We ran r²SCAN on LaYInAl in F4̄3m and found that its volume is 27.2 Å³ per atom. We ran r²SCAN on Y₃MgIr₃Zn₂ in Amm2 and found that its volume is 19.4 Å³ per atom. We ran r²SCAN on Hf3ZrO8 in P1 and found that its volume is 11.2 Å³ per atom. We ran r²SCAN+rVV10 on Na₂TlAsBr₆ in R3 and found that its volume is 30.9 Å³ per atom. When Y₆MgS₈ in Fm3̄m is calculated with r²SCAN, the volume is 22.1 Å³ per atom. When Mg4HgSeTe4 in Imm2 is calculated with vdW-DF-cx, the volume is 32.6 Å³ per atom. When AlB2-type yttrium diboride in P6/mmm is calculated with PBEsol, the volume is 11.8 Å³ per atom. When it is measured, the volume is 11.98 Å³/atom (diffraction). When La2Ag3In in Fmmm is calculated with r²SCAN, the volume is 25.3 Å³ per atom. We ran PBEsol on HfCdGa₂ in C2/m and found that its volume is 17.6 Å³ per atom. We ran r²SCAN on Heusler NdAu₂In and found that its volume is 22.3 Å³ per atom. In the lab, it shows a volume of 21.71 Å³/atom (diffraction). We ran PET-MAD-S 1.6 (machine-learned potential) on YIr₂In in P6₃/mmc (+4.5% strain applied along the [11̄00] axis) and found that its volume is 19.8 Å³ per atom. When NiAl₈ in I4/mmm is calculated with r²SCAN, the volume is 15.0 Å³ per atom.